RbAgHgS2 (I-4m2) by HSE06 => calculated Eg^dir 1.267 eV
Cd₂S₃SeZn₂(112̄0) (No. 160), slab thickness = 6.0 Å by HSE06 => calculated Eg^dir 2.848 eV
Rb6H4ClF (C2/m), on the lattice of K6H4ClF by DSH => calculated Eg^dir 6.434 eV
Ca₃OSi (No. 74) by HSEsol => calculated Eg^dir 0.554 eV [measured: band gap = 0.87 eV (powder, diffuse reflectance)]
Th4N2Sb2SO (C222), on the lattice of Th4N2Bi2SO by HSE06 => calculated Eg^dir 0.815 eV
Au₂CuFrSe₂ (No. 12) by PBEsol => calculated Eg^dir 1.305 eV
C₁₈H₁₀S₄ (No. 2), pressure: 8 GPa by rVV10 => calculated Eg^dir 0.556 eV
K2HgSnSe4 (I-42m) by LC-ωPBE => calculated Eg^dir 7.017 eV